When La3Cu4Si4 in Immm is calculated with r2SCAN meta-GGA, the E_above_hull is 0.0 meV atom⁻¹, the energy of cohesion is 4.84 eV per atom, the Fermi-level density of states is 0.39 per eV per atom, the γ_bare is 10.2 mJ/(mol K²) and the mass density is 6.09 g/cm3. In experiments on RuTe2 (Pa-3) at ambient pressure, the heat capacity is 72.42 J/(mol K) (powder, 298.15 K, adiabatic calorimetry) and the standard entropy is 94.95 J/(mol K) (powder, 298.15 K, adiabatic calorimetry). We ran DFT-LDA on ruthenium ditelluride (RuTe2) in Pa-3 (under 3 GPa pressure) and found that its lowest zone-center optical phonon frequency (negative if imaginary) is 103.5 1/cm, its coefficient of linear expansion at 300 K averaged over the three principal axes is 5.895 ×10⁻⁶ K⁻¹, its Grüneisen constant γ at 300 K is 1.459, its isobaric heat capacity at 300 K is 70.92 J/(mol K) and its standard entropy at 298.15 K is 93.72 J/(mol K). When SrRh3Sb2 in C2/m is calculated with r2SCAN meta-GGA, the E_above_hull is 0.0 meV atom⁻¹, the energy of cohesion is 4.54 eV per atom, the Fermi-level density of states is 0.50 per eV per atom, the γ_bare is 7.02 mJ/(mol K²), the mass density is 8.77 g/cm3 and the DFT+SOC formation energy is -0.665 eV per atom. We ran r2SCAN meta-GGA on CaBiO3 in R3 and found that its molar heat capacity at constant volume at 50 K is 19.5 J/(mol K), its molar heat capacity at constant volume at 100 K is 49.5 J/(mol K), its molar heat capacity at constant volume at 200 K is 88.5 J/(mol K), its molar heat capacity at constant volume at 298 K is 105.0 J/(mol K), its molar heat capacity at constant volume at 600 K is 119.0 J/(mol K) and its molar heat capacity at constant volume at 1000 K is 122.5 J/(mol K). We ran r2SCAN meta-GGA on CaRhIn2 in Cmcm and found that its E_above_hull is 0.0 meV atom⁻¹, its energy of cohesion is 3.71 eV per atom, its Fermi-level density of states is 0.46 per eV per atom, its γ_bare is 4.36 mJ/(mol K²) and its mass density is 6.97 g/cm3. We ran r2SCAN meta-GGA on Mg13Ag2 in P-1 and found that its E_above_hull is 36 meV atom⁻¹, its energy of cohesion is 1.90 eV per atom, its Fermi-level density of states is 0.34 per eV per atom, its γ_bare is 11.9 mJ/(mol K²) and its mass density is 2.77 g/cm3. We ran PBEsol+DMFT on the (100) surface of WTiSiGe3 in C2 (4.2 Å slab) and found that its electronic heat capacity coefficient is 8.298 mJ/(mol K²). When strontium nickelate (SrNiO3) in R-3m is calculated with PBEsol+DMFT, the electronic heat capacity coefficient is 2.165 mJ/(mol K²). When Ca2Au3Ga4 in Cmce is calculated with r2SCAN meta-GGA, the E_above_hull is 85 meV atom⁻¹, the energy of cohesion is 3.40 eV per atom, the Fermi-level density of states is 0.40 per eV per atom, the γ_bare is 8.46 mJ/(mol K²), the mass density is 8.91 g/cm3 and the DFT+SOC formation energy is -0.553 eV per atom. We ran PBEsol+DMFT at 600 K with a fixed double counting on 1T-vanadium diselenide (VSe2) and found that its magnetic-ion character at the poorer band edge in DMFT, set to 0 if gapless or if a wide band determines the gap is 0.00 % and its electronic heat capacity coefficient by DMFT is 12.27 mJ/(mol K²). We ran PBEsol+DMFT on RhNiSi3Ge in Pm and found that its electronic heat capacity coefficient is 3.006 mJ/(mol K²). We ran PBEsol+DMFT on D019 Fe3Ga (+1.6% axial strain along [0001] at fixed cross-section) and found that its electronic heat capacity coefficient is 85.32 mJ/(mol K²). We ran r2SCAN meta-GGA on YRhGe2 in R-3m and found that its E_above_hull is 76 meV atom⁻¹, its energy of cohesion is 5.15 eV per atom, its Fermi-level density of states is 0.42 per eV per atom, its γ_bare is 3.92 mJ/(mol K²) and its mass density is 7.53 g/cm3. We ran r2SCAN meta-GGA on Co4Ni15Ga in P4/mmm and found that its E_above_hull is 22 meV atom⁻¹, its energy of cohesion is 4.62 eV per atom, its Fermi-level density of states is 0.93 per eV per atom, its γ_bare is 43.8 mJ/(mol K²) and its mass density is 9.18 g/cm3. When CaSc2Co9 in R-3m is calculated with r2SCAN meta-GGA, the E_above_hull is 34 meV atom⁻¹, the energy of cohesion is 4.49 eV per atom, the Fermi-level density of states is 0.84 per eV per atom, the γ_bare is 23.6 mJ/(mol K²) and the mass density is 6.65 g/cm3. We ran PBEsol+DMFT on Mo2BGe in P63/mmc and found that its electronic heat capacity coefficient is 4.776 mJ/(mol K²).